Simulation summary

Task: estimate the r2SCAN+rVV10 result for BeZn3S3Te in P3m1, trigonal.
Answer: computed VBM–CBM gap 0.9 eV

Task: estimate the r2SCAN+rVV10 result for chalcopyrite MgSiN2 (temperature: 300).
Answer: κ_ph ∥ c (300 K, BTE, r2SCAN) 59.38 W/m-K
Measurements on MgSiN2 (Pna21) find a thermal conductivity of 23 W/(m K) (polycrystal, 300 K).

Task: estimate the MS2 result for a two-dimensional crystal of CoI2 (lattice parameters set to CdI2 values).
Answer: electron effective mass 3.07 m_0

Task: estimate the r2SCAN+rVV10 result for Rb4Bi3SbSe8 in R-3m, rhombohedral.
Answer: average Bader charge of Rb 0.78 e, average Bader charge of Bi 1.19 e, average Bader charge of Sb 1.08 e and average Bader charge of Se -0.97 e

Task: estimate the GGA-PBEsol result for the Ba2NiCu(11-20) surface in R3m, rhombohedral (4.3 Å slab).
Answer: DOS within ~0.2 eV of E_F 0.986 states/eV per atom

Task: estimate the r²SCAN result for Mg7Au2Sn in I4/mmm.
Answer: density of states at the Fermi energy 0.31 per eV per atom

Task: estimate the DD-RSH-CAM with spin-orbit coupling result for fergusonite LaNbO4 in C2/c, monoclinic.
Answer: computed VBM–CBM gap 6.4 eV
Experimentally, it has a band gap of 4.35 eV (monoclinic fergusonite, powder, UV-vis diffuse reflectance).

Q: What does r²SCAN give for delafossite YCuO2 in R-3m (at 600 K)?
A: The phononic part of the thermal conductivity for heat flow along the crystallographic a axis is 7.6 W/m-K, the κ_ph ∥ b is 7.6 W/m-K and the κ_ph ∥ c is 11 W/m-K.

Q: What does PET-OMAD-S (machine-learned potential) give for MgWSe4 in P2/c, monoclinic?
A: The Voigt–Reuss–Hill shear modulus is 18.06 GPa, the Young's modulus E in the Hill approximation is 48.81 GPa, the Hill-averaged Poisson ratio is 0.351, the longitudinal sound velocity v_l (polycrystalline) is 3.544 km/s, the transverse acoustic velocity v_T in polycrystalline form is 1.696 km/s and the Debye temperature from elastic wave velocities is 199.4 K.

Q: What does r2SCAN+U give for CrHfTaO6 in P42nm?
A: The B_0 is 230 GPa.

Q: What does AM05 give for GaAl2Bi3 in Imm2 (remark: doubtful: it includes the strain energy of another functional's geometry)?
A: The formation energy is 0.1 eV atom⁻¹.

Q: What does GGA-PBEsol give for Zr2Ru3GeSi3 in Amm2, orthorhombic?
A: The formation energy is -0.6 eV atom⁻¹.

Q: What does r²SCAN give for BaPd4BiAs2 in P4/mmm, tetragonal?
A: The Pd–As nearest-neighbor distance is 2.47 Å, the Pd–Bi nearest-neighbor distance is 2.81 Å and the Ba–As nearest-neighbor distance is 3.54 Å.

Task: estimate the MACE-MPA-0 (machine-learned potential) result for AgCNS in Pnnm, orthorhombic.
Answer: minimum optical phonon frequency ω_min at the Γ point (imaginary modes negative) 18.98 cm⁻¹

Task: estimate the r2SCAN+rVV10 result for PdS2 in P2_1/c, monoclinic.
Answer: zz component of the S electric-field-gradient tensor in its principal axis system 18.5 ×10²¹ V/m², EFG asymmetry parameter η at the S site 0.57, unsigned quadrupole coupling constant (QCC) of S 31.0 MHz and position of the highest-frequency peak in the sulfur NQR spectrum 16.3 MHz

Q: What does r²SCAN give for VReSb4 in Cm, monoclinic (remark: without LO-TO splitting)?
A: The highest-frequency Γ mode without LO–TO splitting is 272 cm⁻¹.

Task: estimate the HSE result for ordered BeSe0.5Te0.5 in I-42d, tetragonal.
Answer: length of lattice vector a 5.391 Å, c-axis length 10.77 Å, calculated density 4.767 g/cm³, average nearest-neighbour interatomic distance 2.294 Å and shortest nearest-neighbor distance 2.251 Å

Task: estimate the HSE result for TiTeSe4 in C2/m, monoclinic.
Answer: computed VBM–CBM gap 0.4 eV

Q: What does vdW-DF2 give for Hf3Pt2 in C2/m, monoclinic?
A: The DOS within ~0.4 eV of E_F is 0.978 states/eV per atom.

Q: What does TASK give for the Sr2HfTe4(010) surface in Pbam, orthorhombic (13.1 Å slab)?
A: The CBM depth below vacuum is 2.9 eV.

Q: What does r2SCAN+U give for LiCoPO4 in C2/c, monoclinic (T/K = 300)?
A: The phonon frequency below which 50% of the heat is carried is 91 cm⁻¹ and the phonon frequency below which 90% of the heat is carried is 206 cm⁻¹.

Task: estimate the r²SCAN result for A15 V3Rh (T/K = 300).
Answer: phonon frequency below which 50% of the heat is carried 139 cm⁻¹ and phonon frequency below which 90% of the heat is carried 246 cm⁻¹

Task: estimate the MACE-MPA-0 (machine-learned potential) result for EuMoCoP2 in I-4m2, tetragonal.
Answer: minimum optical phonon frequency ω_min at the Γ point (imaginary modes negative) 79.67 cm⁻¹

Q: What does r2SCAN+rVV10 give for CaMg5(CO3)(PO4)3(OH) in P-1, triclinic?
A: The formation energy is -2.7 eV atom⁻¹.